BaHOAt (C2/m, #12) was studied in HSE03, where its transverse sound velocity vt of the polycrystalline aggregate equals 0.978 km s⁻¹ and its Debye temperature ΘD from the average sound velocity equals 106.3 K.

Within r2SCAN, the (101̄0) face of LaAgO₂ (P6₃/mmc, #194) (terminated by AgO₂ over 2 La, from the bulk band edges) is found to have an E_vac − E_VBM of 5.5 eV.

cubic dicalcium stannide (Fm3̄m, #225) was studied in r2SCAN, where its average volume per atom equals 36 Å³/atom.

Sr₂CuAu₄Sn₃ (P4̄m2, #115) was studied in r2SCAN, where its reflectance at 450 nm equals 59 %, its reflectance at 550 nm equals 62 %, its reflectance at 633 nm equals 57 % and its reflectance at 650 nm equals 57 %.

Within r2SCAN, Ag₅Nb₈O₂₄ (P2/m, #10) is found to have a net magnetic moment μ of 0.0 μB/atom.

ScTi₂Ir₃ (P4/mmm, #123) was studied in r2SCAN, where its formation enthalpy equals -1.0 eV atom⁻¹.

Within r2SCAN, CdZn3O4 (P3m1) is found to have a formation enthalpy of -1.5 eV atom⁻¹.

Within HSE06, a nitrogen-for-oxygen substitution in orthorhombic lanthanum rhodate (8d: 0.2, 0.55, 0.7) is found to have a (-/0) defect level above the top of the valence band of 1.37 eV and a (-/0) defect level below the bottom of the conduction band of 0.76 eV.

Within r2SCAN, SrB2TeO6 (R-3) is found to have an average volume of strontium atoms by Bader partitioning of 17.1 Å^3, an average volume of boron atoms by Bader partitioning of 1.7 Å^3, an average volume of tellurium atoms by Bader partitioning of 13.8 Å^3 and an average volume of oxygen atoms by Bader partitioning of 15.6 Å^3.

Within r2SCAN, CaYGa₃O₇ (Cmm2, #35) is found to have a computed band gap Eg of 3.9 eV.

K₃TlNp₂S₆ (C2/m, #12) was studied in HSE06, where its computed minimum direct band gap equals 1.53 eV.

Within HSE06 + spin-orbit coupling, electrons as charge carriers in bodieite (Bi₂(SO₄)(TeO₃)₂) is found to have a thermoelectric power at 600 K and a carrier density of 1e+18 cm⁻³ of -736 uV/K, a thermoelectric power at 600 K and a carrier density of 1e+19 cm⁻³ of -538 uV/K, a thermoelectric power at 600 K and a carrier density of 1e+20 cm⁻³ of -340 uV/K and a thermoelectric power at 600 K and a carrier density of 1e+21 cm⁻³ of -146 uV/K.

Within r²SCAN+rVV10, C₁₃H₁₂N₄O₂ (P2₁/m, #11) is found to have an average volume of carbon atoms by Bader partitioning of 9.4 Å^3, an average volume of hydrogen atoms by Bader partitioning of 6.3 Å^3, an average volume of oxygen atoms by Bader partitioning of 16.3 Å^3 and an average volume of nitrogen atoms by Bader partitioning of 14.4 Å^3.

Within G0W0 and the Wannier-Mott model, for the lowest exciton, which may be dark or indirect, CsYHgSe₃ (Cmcm, #63) (lattice parameters and atomic positions from r2SCAN+rVV10) (remark: with the binding by the Wannier–Mott model) is found to have a computed optical band gap of 2.75 eV. When CsYHgSe3 (Cmcm) is measured, the optical gap is 2.54 eV (orthorhombic, single crystal, (001) face).

amorphous Sn₀.₇₆Mg₀.₁₉Ga₀.₀₅O₁.₇₈₅ was studied in r²SCAN with HSE06's shift (remark: a learned potential made the glass), where its computed Tauc-plot optical bandgap equals 2.36 eV and its n at 633 nm equals 2.033.

Sr₃GeO₅ (I4cm, #108) was studied in r2SCAN, where its average volume per atom equals 15 Å³/atom.

FeSi-type RuGe (uniaxially strained by -0.5% along [110]) was studied in HSE06, where its computed band gap Eg equals 0.6 eV. Experiment gives unstrained RuGe (B20 cubic, P213) a band gap of 0.15 eV (ceramic, electrical resistivity).

Ca₃H₅Cl (Cmcm, #63) was studied in r2SCAN, where its electron DOS effective mass equals 1.6 m₀, its effective density of states in the conduction band at 300 K equals 5.1e+19 per cm³, its energy difference between the first and second conduction bands equals 0.37 eV, its effective mass of holes equals 0.69 m₀, its mh* (DOS) equals 1.4 m₀ and its Nv at 300 K equals 4.3e+19 per cm³.

the interface of SrTiO₃ with SrTi₀.₂₅Sn₀.₇₅O₃ grown on KNbO₃(001) was studied in a dielectric-dependent hybrid + spin-orbit coupling, where its hole barrier from SrTiO3 into SrTi0.25Sn0.75O3 equals 0.799 eV, its computed energy gap of SrTiO₃ equals 3.355 eV and its computed energy gap of SrTi0.25Sn0.75O3 equals 5.218 eV.

Within r²SCAN with HSE06's shift, amorphous Zn₀.₃₁Sn₀.₂₈In₀.₂₄Si₀.₁₇O₁.₅₇ (remark: a learned potential made the glass) is found to have a n at 633 nm of 1.958.

The (112̄0) face of thallium arsenic selenide (R3m, #160) (9.8 Å slab) was studied in HSE06@PBE, where its surface electron affinity (EA) equals 3.3 eV.

Within r²SCAN+U, VSb₃(PO₄)₄ (Pm, #6) is found to have a hull distance of 88 meV per atom, a density of 4.11 g cm⁻³ and a formation energy with SOC of -2.142 eV atom⁻¹.

Bromine hopping between interstitial positions in β-gallium oxide (charge state +1) was studied in RPA+ on HSE06's orbitals (remark: this method missed its lab check), where its migration barrier along [0 1 0] equals 0.17 eV.

HgCd₂Zn₃Te₆ (P3m1, #156) was studied in HSE06, where its computed minimum direct energy gap equals 1.188 eV.